Laboratory data

- Rb6NaU3Si4O20F (Pnnm, 70 atoms per cell, 296 K, diffraction): cell volume (measured) 1188 Å³, or 16.97 Å³ per atom
- Sc5Si3 (Mn5Si3 type, P63/mcm, Z = 2): cell volume (measured) 311 Å³, or 19.44 Å³ per atom
- Sr2LuRuO6 (P21/c, 20 atoms per cell, diffraction): cell volume (measured) 267.1 Å³, or 13.36 Å³ per atom
- CdI2 (P-3m1 polytype with c = 20.52 A, P-3m1, 9 atoms per cell): cell volume (measured) 319.5 Å³, or 35.50 Å³ per atom